Calculated properties

formula & symmetry & functional & result & measured \\
\hline
Mg1 Rh1 V1 & P4/nmm & DFT-r2SCAN & E above hull 2 meV per atom; cohesive energy of the solid 4.37 eV/atom; density of states at the Fermi level 0.47 per eV per atom; Sommerfeld constant without mass enhancement 3.33 mJ/(mol K²); ρ 6.40 g cm⁻³ & - \\
Mg3 Pt2 Y1 & Pmc2_1 & DFT-r2SCAN & E above hull 1 meV per atom; cohesive energy of the solid 4.31 eV/atom; density of states at the Fermi level 0.45 per eV per atom; Sommerfeld constant without mass enhancement 6.36 mJ/(mol K²); ρ 7.70 g cm⁻³; formation energy E_f calculated with spin–orbit coupling (SOC) -0.851 eV/atom & - \\
Cu8 Ge1 Mg3 & R3m & DFT-r2SCAN & E above hull 63 meV per atom; cohesive energy of the solid 3.42 eV/atom; density of states at the Fermi level 0.36 per eV per atom; Sommerfeld constant without mass enhancement 10.2 mJ/(mol K²); ρ 6.57 g cm⁻³ & - \\
Al4 Cu2 La3 & C2/m & DFT-r2SCAN & E above hull 78 meV per atom; cohesive energy of the solid 4.14 eV/atom; density of states at the Fermi level 0.64 per eV per atom; Sommerfeld constant without mass enhancement 13.59 mJ/(mol K²); ρ 5.20 g cm⁻³ & - \\
Ca4 Ge2 Sn5 & P2/m & DFT-r2SCAN & E above hull 72 meV per atom; cohesive energy of the solid 3.46 eV/atom; density of states at the Fermi level 0.36 per eV per atom; Sommerfeld constant without mass enhancement 9.3 mJ/(mol K²); ρ 4.99 g cm⁻³; formation energy E_f calculated with spin–orbit coupling (SOC) -0.518 eV/atom & - \\
Ba3 Mg7 Pt4 & C2/m & DFT-r2SCAN & E above hull 65 meV per atom; cohesive energy of the solid 3.53 eV/atom; density of states at the Fermi level 0.41 per eV per atom; Sommerfeld constant without mass enhancement 13.4 mJ/(mol K²); ρ 6.63 g cm⁻³; formation energy E_f calculated with spin–orbit coupling (SOC) -0.585 eV/atom & - \\
Ag1 Au1 Rh1 Sc1 & Pmmm & DFT-r2SCAN & E above hull 37 meV per atom; cohesive energy of the solid 4.53 eV/atom; density of states at the Fermi level 0.13 per eV per atom; Sommerfeld constant without mass enhancement 1.24 mJ/(mol K²); ρ 11.36 g cm⁻³; formation energy E_f calculated with spin–orbit coupling (SOC) -0.604 eV/atom & - \\
Ag3 Bi8 S13 & C2/m & r2SCAN+rVV10 & E above hull 38 meV per atom; cohesive energy of the solid 3.27 eV/atom; density of states at the Fermi level 0.14 per eV per atom; Sommerfeld constant without mass enhancement 7.9 mJ/(mol K²); ρ 6.95 g cm⁻³; formation energy E_f calculated with spin–orbit coupling (SOC) -0.274 eV/atom & - \\
Cu15Al4Ge & P4/mmm & DFT-r2SCAN & E above hull 18 meV per atom; cohesive energy of the solid 3.98 eV/atom; density of states at the Fermi level 0.26 per eV per atom; Sommerfeld constant without mass enhancement 12.4 mJ/(mol K²); ρ 7.76 g cm⁻³ & - \\
Ge1 Pt9 Zr2 & P4/mmm & DFT-r2SCAN & E above hull 56 meV per atom; cohesive energy of the solid 6.35 eV/atom; density of states at the Fermi level 0.22 per eV per atom; Sommerfeld constant without mass enhancement 6.4 mJ/(mol K²); ρ 17.46 g cm⁻³; formation energy E_f calculated with spin–orbit coupling (SOC) -0.780 eV/atom & - \\
Cu1 Ga4 Ir3 La2 & P-4m2 & DFT-r2SCAN & E above hull 46 meV per atom; cohesive energy of the solid 5.15 eV/atom; density of states at the Fermi level 0.67 per eV per atom; Sommerfeld constant without mass enhancement 15.8 mJ/(mol K²); ρ 10.54 g cm⁻³; formation energy E_f calculated with spin–orbit coupling (SOC) -0.697 eV/atom & - \\
Au5 Cu1 Ga4 & C2/m & DFT-r2SCAN & E above hull 50 meV per atom; cohesive energy of the solid 3.37 eV/atom; density of states at the Fermi level 0.31 per eV per atom; Sommerfeld constant without mass enhancement 7.2 mJ/(mol K²); ρ 12.44 g cm⁻³; formation energy E_f calculated with spin–orbit coupling (SOC) -0.143 eV/atom & - \\
SiB6 & R-3m & DFT-r2SCAN & E above hull 72 meV per atom; cohesive energy of the solid 5.93 eV/atom; density of states at the Fermi level 0.22 per eV per atom; Sommerfeld constant without mass enhancement 3.64 mJ/(mol K²); ρ 2.38 g cm⁻³ & SiB6 (orthorhombic, Pnnm): density 2.47 g/cm³ \\
Fe1 Sn1 V6 & Pm-3 & DFT-r2SCAN & E above hull 86 meV per atom; cohesive energy of the solid 4.52 eV/atom; density of states at the Fermi level 0.94 per eV per atom; Sommerfeld constant without mass enhancement 17.84 mJ/(mol K²); ρ 7.17 g cm⁻³; formation energy E_f calculated with spin–orbit coupling (SOC) -0.031 eV/atom & - \\
Cu1 Ru2 Y4 Zn1 & R-3m & DFT-r2SCAN & E above hull 21 meV per atom; cohesive energy of the solid 4.64 eV/atom; density of states at the Fermi level 0.64 per eV per atom; Sommerfeld constant without mass enhancement 12.00 mJ/(mol K²); ρ 6.97 g cm⁻³ & - \\
Fe1 Si1 & Pm-3m & DFT-r2SCAN & E above hull 7 meV per atom; cohesive energy of the solid 4.94 eV/atom; density of states at the Fermi level 0.13 per eV per atom; Sommerfeld constant without mass enhancement 0.60 mJ/(mol K²); ρ 6.87 g cm⁻³ & Fe1 Si1 (cubic, P213): Sommerfeld coefficient 5.1 mJ/(mol K²) (linear term below 0.1 K, from defect-induced carriers), density 6.1 g/cm³ (298 K) \\
Ge1 Mg1 Sc1 & Pnma & DFT-r2SCAN & E above hull 33 meV per atom; cohesive energy of the solid 3.81 eV/atom; density of states at the Fermi level 0.53 per eV per atom; Sommerfeld constant without mass enhancement 3.72 mJ/(mol K²); ρ 4.02 g cm⁻³ & - \\
Ba2 Cu1 Ga3 & Pmm2 & DFT-r2SCAN & E above hull 62 meV per atom; cohesive energy of the solid 3.14 eV/atom; density of states at the Fermi level 0.50 per eV per atom; Sommerfeld constant without mass enhancement 7.14 mJ/(mol K²); ρ 5.45 g cm⁻³ & - \\
V8Fe & I4/mmm & DFT-r2SCAN & E above hull 2 meV per atom; cohesive energy of the solid 4.71 eV/atom; density of states at the Fermi level 1.09 per eV per atom; Sommerfeld constant without mass enhancement 23.04 mJ/(mol K²); ρ 6.61 g cm⁻³ & - \\
SrBi2InO6 & R3 & DFT-r2SCAN & E above hull 106 meV per atom; cohesive energy of the solid 4.26 eV/atom; density of states at the Fermi level 0.15 per eV per atom; Sommerfeld constant without mass enhancement 3.5 mJ/(mol K²); ρ 7.67 g cm⁻³; formation energy E_f calculated with spin–orbit coupling (SOC) -1.588 eV/atom & - \\
Al3 Hf1 Ti3 & P6_3/m & DFT-r2SCAN & E above hull 64 meV per atom; cohesive energy of the solid 4.82 eV/atom; density of states at the Fermi level 0.48 per eV per atom; Sommerfeld constant without mass enhancement 7.91 mJ/(mol K²); ρ 5.64 g cm⁻³; formation energy E_f calculated with spin–orbit coupling (SOC) -0.365 eV/atom & - \\
Ag1 N2 Ti4 & Cmcm & DFT-r2SCAN & E above hull 113 meV per atom; cohesive energy of the solid 5.59 eV/atom; density of states at the Fermi level 0.44 per eV per atom; Sommerfeld constant without mass enhancement 7.21 mJ/(mol K²); ρ 6.08 g cm⁻³ & - \\
Ag6 Al3 Zn1 & P2_1/m & DFT-r2SCAN & E above hull 19 meV per atom; cohesive energy of the solid 2.98 eV/atom; density of states at the Fermi level 0.28 per eV per atom; Sommerfeld constant without mass enhancement 6.6 mJ/(mol K²); ρ 8.09 g cm⁻³ & - \\
Pd7GaAs2Te2 & I4/mmm & DFT-r2SCAN & E above hull 43 meV per atom; cohesive energy of the solid 3.90 eV/atom; density of states at the Fermi level 0.29 per eV per atom; Sommerfeld constant without mass enhancement 8.2 mJ/(mol K²); ρ 8.97 g cm⁻³; formation energy E_f calculated with spin–orbit coupling (SOC) -0.407 eV/atom & - \\
Ru5 W1 & P-62m & DFT-r2SCAN & E above hull 20 meV per atom; cohesive energy of the solid 6.60 eV/atom; density of states at the Fermi level 0.73 per eV per atom; Sommerfeld constant without mass enhancement 10.38 mJ/(mol K²); ρ 13.75 g cm⁻³; formation energy E_f calculated with spin–orbit coupling (SOC) -0.025 eV/atom & - \\
Ta2WMn & Pmma & DFT-r2SCAN & E above hull 60 meV per atom; cohesive energy of the solid 6.84 eV/atom; density of states at the Fermi level 0.51 per eV per atom; Sommerfeld constant without mass enhancement 4.80 mJ/(mol K²); ρ 16.03 g cm⁻³; formation energy E_f calculated with spin–orbit coupling (SOC) -0.064 eV/atom & - \\
Fe2P & P-62m & DFT-r2SCAN & E above hull 19 meV per atom; cohesive energy of the solid 4.54 eV/atom; density of states at the Fermi level 0.45 per eV per atom; Sommerfeld constant without mass enhancement 3.15 mJ/(mol K²); ρ 7.21 g cm⁻³ & density 6.8 g/cm³ (300 K) \\
InCrTe4 & C2/m & r2SCAN+rVV10 & E above hull 98 meV per atom; cohesive energy of the solid 3.01 eV/atom; density of states at the Fermi level 0.54 per eV per atom; Sommerfeld constant without mass enhancement 7.68 mJ/(mol K²); ρ 6.67 g cm⁻³; formation energy E_f calculated with spin–orbit coupling (SOC) -0.279 eV/atom & - \\
Yb2AlSi2 & P4/mbm & DFT-r2SCAN & E above hull 0.0 meV per atom; cohesive energy of the solid 4.05 eV/atom; density of states at the Fermi level 0.92 per eV per atom; Sommerfeld constant without mass enhancement 10.90 mJ/(mol K²); ρ 7.15 g cm⁻³; formation energy E_f calculated with spin–orbit coupling (SOC) -0.677 eV/atom & Sommerfeld coefficient 220 mJ/(mol K²) (below 8 K, from the heat capacity, on a single crystal, or 182 by another analysis of the same data) \\
Co1 La2 Mg1 Te1 & P4/mmm & r2SCAN+rVV10 & E above hull 134 meV per atom; cohesive energy of the solid 4.21 eV/atom; density of states at the Fermi level 0.45 per eV per atom; Sommerfeld constant without mass enhancement 5.30 mJ/(mol K²); ρ 6.18 g cm⁻³; formation energy E_f calculated with spin–orbit coupling (SOC) -0.652 eV/atom & - \\
Mg8NiSn2 & Immm & DFT-r2SCAN & E above hull 71 meV per atom; cohesive energy of the solid 2.36 eV/atom; density of states at the Fermi level 0.31 per eV per atom; Sommerfeld constant without mass enhancement 8.1 mJ/(mol K²); ρ 3.51 g cm⁻³; formation energy E_f calculated with spin–orbit coupling (SOC) -0.105 eV/atom & - \\
HfZr4Ru5 & P4/mmm & DFT-r2SCAN & E above hull 1 meV per atom; cohesive energy of the solid 6.81 eV/atom; density of states at the Fermi level 0.26 per eV per atom; Sommerfeld constant without mass enhancement 6.1 mJ/(mol K²); ρ 10.12 g cm⁻³; formation energy E_f calculated with spin–orbit coupling (SOC) -0.750 eV/atom & - \\